Calculations on Sn₃O₄ (tin oxide) [P2₁/c] with hybrid DFT (HSE06) yield a calculated smallest direct gap of 2.76 eV, a calculated band gap with SOC of 2.48 eV and a calculated SOC-corrected minimum direct gap of 2.75 eV. In the lab, Sn3O4 (P21/c) shows a band gap of 2.46 eV (powder, nanostructure, UV-vis diffuse reflectance).

Calculations on CsZnInTe₃ (cesium zinc indium telluride) [C2/c] with DFT (r2SCAN) yield a G-modulus of 10 GPa and a Young's modulus of 26 GPa.

With DFT (r2SCAN), we obtain for intermetallic ScPd₂Zn [Fm3̄m] a first-neighbor distance r(Pd–Zn) of 2.74 Å and a first-neighbor distance r(Sc–Pd) of 2.74 Å.

Calculations on intermetallic Zr₅AlPb₃ [P6₃/mcm] with DFT (r2SCAN) yield an average volume per atom of 22.3 Å3/atom.

Calculations on Y₂Zr₂O₅S₂ [I4/mmm] with DFT (r2SCAN) yield an EFG tensor eigenvalue V_zz for Y of 0.38 ×10²¹ V/m², an Y quadrupolar asymmetry parameter η_Q of 0.00, an EFG tensor eigenvalue V_zz for Zr of 4.81 ×10²¹ V/m², a Zr quadrupolar asymmetry parameter η_Q of 0.00, an abs(C_Q) for Zr of 20.5 MHz and a Zr NQR frequency ν_NQR (highest line) of 6.14 MHz.

Calculations on Al₃PSb₂ [I4̄m2] (-0.5% biaxial strain in the (110) plane) with PET-OMAD-S+D3(BJ) (machine-learned potential) yield an average volume per atom of 25.0 Å3/atom.

With r2SCAN+rVV10, we obtain for TiV2S6 [C2/m] a Ti 3d orbital occupancy per atom of 2.7, a V 3d orbital occupancy per atom of 3.7, a barycentre of the filled part of the V 3d band referenced to the Fermi energy of -2.77 eV, a S 3p orbital occupancy per atom of 4.5 and a barycentre of the filled part of the S 3p band referenced to the Fermi energy of -3.16 eV.

With SCAN+rVV10, we obtain for a 2D form of ordered Hf₀.₅Ti₀.₅S₂ [C2/m] (3 layers) a surface EA of 5.73 eV.